Benchmark for rock-salt CaSe (Fm-3m)

Direct gap: calculated: PBE0 4.74 eV; GW (G0W0@LDA) 4.39 eV; GW (G0W0@PBEsol) 4.50 eV; PBEsol 2.84 eV; PBE+D3 2.99 eV; HSE06@PBE 4.13 eV; LDA 2.75 eV; evGW0, on the r2SCAN+rVV10 structure 5.25 eV; GW (G0W0@PBE) 4.60 eV; PBE 2.99 eV; GW (G0W0@r2SCAN) 5.02 eV; mBJ 3.66 eV; OFR2 3.16 eV; HSE06, on the r2SCAN+rVV10 structure 4.01 eV | expt.: 4.9 eV (smallest direct gap, NaCl type, single crystal, 2 K, direct gap at X point); 4.9 eV (smallest direct gap, at an unstated temperature)
Density: calculated: r2SCAN+rVV10 3.83 g/cm³; HSE06 3.76 g/cm³; HSEsol 3.88 g/cm³; r2SCAN 3.78 g/cm³; HSE06+D3 3.98 g/cm³; vdW-DF-cx 3.88 g/cm³; PBEsol 3.898 g/cm³; PBE 3.729 g/cm³ | expt.: 3.82 g/cm³; 3.8 g/cm³; 3.806 g/cm³; 3.77 g/cm³ (B1)
Static dielectric constant: calculated: B3LYP 12; r2SCAN+D3 10.7; r2SCAN 11.05; r2SCAN+D4 10.9; PBE+D3 11.6; PBEsol 11.97; r2SCAN+D3(BJ)-ATM 10.74; LDA 11.8; RPBE 13.4; PBE 12.54; PBE0 11; HSE06 11; HSEsol 10.7; r2SCAN+rVV10 10.7 | expt.: 7.8